Within r²SCANh, fluorite-type SrCl$_2$ is found to have a shear modulus of a randomly oriented polycrystal of 15.1 GPa, an orientation-averaged Young's modulus of 40.0 GPa, an aggregate Poisson's ratio of 0.322, a C11 of 74.0 GPa, a C12 of 19.2 GPa and a C13 of 19.2 GPa. Experimentally, SrCl2 (Fm-3m) has a shear modulus of 14.34 GPa (fluorite, 300 K, Hill average of single-crystal constants, pulse ultrasonic elastic constants), a Poisson's ratio of 0.313 (fluorite, single crystal, 300 K, isotropic Hill average from single-crystal elastic constants, ultrasonic pulse), a C11 of 70.2 GPa and a C12 of 16.4 GPa (195 K, ultrasonic pulse echo).